The first ionization potential is 6.28 eV for Cf and 6.37 eV for Es.